First-principles data

Measurements on SnS2 (P63mc) find a band gap of 2.22 eV (4-layer polytype, optical absorption). 4H-stannic sulfide was studied in TASK, where its computed band gap equals 2.07 eV.